First-principles data

HSE run on tetragonal praseodymium oxysulfide [I4/mmm] (remark: 4f levels left out) finished: computed energy gap = 3.68 eV
HSE run on half-Heusler ZrPtSn finished: computed energy gap = 1.31 eV
HSE run on stannite copper cadmium tin sulfide [I-42m], +2.4% uniaxial strain parallel to [001] finished: computed energy gap = 1.20 eV; vs lab value: unstrained Cu2CdSnS4 (I-42m): band gap 1.38 eV
rMGGAC run on tetragonal zinc germanium phosphide [P-4m2], biaxially strained by +1% in the (001) plane finished: computed energy gap = 0.94 eV; vs lab value: unstrained ZnGeP2 (I-42d): band gap 2.05 eV (experimental pseudodirect gap quoted from Landolt-Börnstein)
HSE run on tetragonal Bi1 Ga1 Sn2 [P4/mmm] finished: computed energy gap = 0.00 eV
r²SCAN+rVV10 run on tetragonal Au2 Ni1 Zn3 [P4/mmm] finished: computed energy gap = 0.00 eV
mTASK run on rhombohedral H1 Nb1 S2 [R3m], freestanding sheet, 1 monolayer finished: computed energy gap = 3.18 eV
GGA-PBEsol run on (100)-oriented monoclinic Ca2 O8 Sn1 Ti2 surface [C2/m], 10.4 Å thick layer finished: computed energy gap = 2.93 eV
ωB97X run on La2Tl2SSe3 [P3m1] finished: computed energy gap = 6.34 eV
r²SCAN+D3(BJ) run on monoclinic Bi1 S1 Sb1 Te2 [Cm], -1% uniaxial strain parallel to [010] finished: computed energy gap = 0.67 eV
WC run on Ta2TiCo9 [P-3m1], +3% biaxial strain in the (0001) plane finished: computed energy gap = 0.00 eV
HSE run on orthorhombic O7 Pr3 Re1 [Cmcm] (remark: 4f levels left out) finished: computed energy gap = 1.62 eV
HSE run on A15 Nb3Au, +3% biaxial strain parallel to (111), zero out-of-plane strain finished: computed energy gap = 0.00 eV; vs lab value: unstrained Nb3Au (Pm-3n): band gap 0 eV (a metal, no gap)
HSE run on triclinic Al1 C1 Cl4 Cu1 O1 [P-1] finished: computed energy gap = 5.50 eV
HSE run on orthorhombic Al4 O10 Sr3 Zn1 [Pca2_1] finished: computed energy gap = 5.39 eV
HSE run on orthorhombic In2 Rh1 Y1 [Cmcm], biaxially strained by +0.8% in the (100) plane finished: computed energy gap = 0.00 eV
HSE run on monoclinic KCe(SO4)2·H2O [P2_1/c] finished: computed energy gap = 4.79 eV
HSE run on tetragonal Hg1 Li4 Ni1 Sn2 [P-4m2] finished: computed energy gap = 0.00 eV
HSE run on orthorhombic Au1 Pd1 Rh1 Zr1 [Pmmm] finished: computed energy gap = 0.00 eV
r²SCAN+rVV10 run on tetragonal C12H16AgBF4N4O2 [P-4] finished: computed energy gap = 5.24 eV
r²SCAN0 run on Rb3ReO5 [P3121] finished: computed energy gap = 5.44 eV
mTASK run on hexagonal Mo3 O8 Zn2 [P6_3mc], DFT+U geometry obtained with the r2SCAN functional finished: computed energy gap = 2.19 eV; vs lab value: band gap 1.75 eV (polar hexagonal A2Mo3O8 (kamiokite type), single crystal, optical transmittance)
r²SCAN+SOC run on trigonal Au1 Pt2 [P-3m1] finished: computed energy gap = 0.00 eV
rVV10 run on 1T-VSe2 [P-3m1], -0.8% biaxial strain in the (0001) plane finished: computed energy gap = 0.00 eV
HSE run on tetragonal Na2 O12 P4 Sr1 [P4/nbm] finished: computed energy gap = 7.45 eV
HSE run on AlP [P42/mnm] finished: computed energy gap = 2.51 eV; vs lab value: AlP (F-43m): band gap 2.42 eV (298 K)
HSE run on orthorhombic In1 N1 O1 Sr1 [Pca2_1] finished: computed energy gap = 1.82 eV
mBJ run on monoclinic Al1 Ga1 In2 P3 Sb1 [Cm], biaxially strained by -1% in the (001) plane finished: computed energy gap = 0.95 eV
r²SCAN run on tetragonal B1 Hf5 N4 [I4/m] finished: computed energy gap = 0.00 eV
r²SCAN+D3(BJ)-ATM run on monoclinic Ba2 Lu1 O6 W1 [C2/m] finished: computed energy gap = 0.00 eV
r²SCAN+U run on trigonal O8 P2 Tl1 U1 [P-3m1] finished: computed energy gap = 2.62 eV
HSE run on monoclinic Hf1 P4 Pd4 Zr2 [Pm] finished: computed energy gap = 0.00 eV